Calculations on IrSc2Te6 in P-3m1 with r²SCAN+rVV10 yield a density of 6.90 g/cm³, an energy above competing phases of 120 meV/atom, a cohesive energy of 4.26 eV/atom and a states at Fermi level of 0.59 per eV per atom.
Calculations on BeBi2Cs3K in R3m with DFT-PBEsol yield a mean electron mass of 0.24 electron masses.
With DFT-PBEsol, we obtain for Co2IrNi8 in C2/m (uniaxial [010] strain of -1%) a volume of 10.7 Å³ per atom.
Calculations on Cu3Mo4O12 in R-3 with r²SCAN+U yield a mean Bader charge (Cu) of 1.15 e, a mean Bader charge (Mo) of 2.55 e and a mean Bader charge (O) of -1.14 e.
With Boltzmann equation in the hybrid HSE06, we obtain for CaMg2Bi2 in P-3m1 (temperature: 300) a mean lattice thermal conductivity at 300 K by the Boltzmann equation in HSE06 of 4.45 W/(m K), a lattice thermal conductivity in its worst direction at 300 K by the Boltzmann equation in HSE06 of 4.37 W/(m K), a ratio of the best direction's lattice thermal conductivity to the worst's at 300 K by the Boltzmann equation in HSE06 of 1.06, a mean width of the phonons, as a share of their frequency, in HSE06 at 300 K of 1.6 % and a share of the lattice thermal conductivity that is tunnelling between modes at 300 K by the Boltzmann equation in HSE06 of 1.27 %. As measured, it has a thermal conductivity of 2.91 W/(m K) (polycrystal, 295 K, less the electrons' part, measured total less Wiedemann-Franz electronic part).
Calculations on Pd4Sr3Zn4 in I-43m with DFT-r2SCAN yield an interband ε2 (0.5 eV) of 88, an interband ε2 (0.75 eV) of 40, an interband ε2 (1 eV) of 21, an interband ε2 (1.25 eV) of 35, an interband ε2 (1.5 eV) of 19 and an interband ε2 (2 eV) of 9.0.
With MACE-MPA-0+D3(BJ) (machine-learned potential), we obtain for lanthanum niobate in Cmc21 an energy of formation of -3.27 eV per atom.
With r²SCAN+rVV10, we obtain for C8H24FeN2Se10Sn4 in I-4 an electrons per atom (filled shells, N 2p) of 2.3, a band centre from the valence band top (filled shells, N 2p) of -8.32 eV, an electrons per atom (filled shells, H 1s) of 0.6, a band centre from the valence band top (filled shells, H 1s) of -7.09 eV, an electrons per atom (filled shells, Fe 3d) of 6.3 and a band centre from the valence band top (filled shells, Fe 3d) of -3.18 eV.
Calculations on Ba3Cu2P4 in C2/m with DFT-r2SCAN yield a reflectance (450 nm) of 35 %, a reflectance (550 nm) of 34 %, a reflectance (633 nm) of 33 % and a reflectance (650 nm) of 33 %.
Calculations on MgS4W in P2/c ((100) biaxial strain, ε = -1.5%) with PET-MAD-S 1.6 (machine-learned potential) yield an energy relative to the unstrained cell of 3.414 meV/atom and a mean in-plane stress, positive in tension of -1.878 GPa.
Calculations on CoRh2Ta in P4/mmm with DFT-r2SCAN yield a mean spins with what they induce (Co) of 1.59 μB.
Calculations on KRuSe2 in R3m with DFT-HSE06 (remark: doubtful: the run may have ended in a false, metastable or unconverged electronic or spin state) yield a lowest optical phonon at the zone centre (negative if imaginary) of 104.0 cm⁻¹.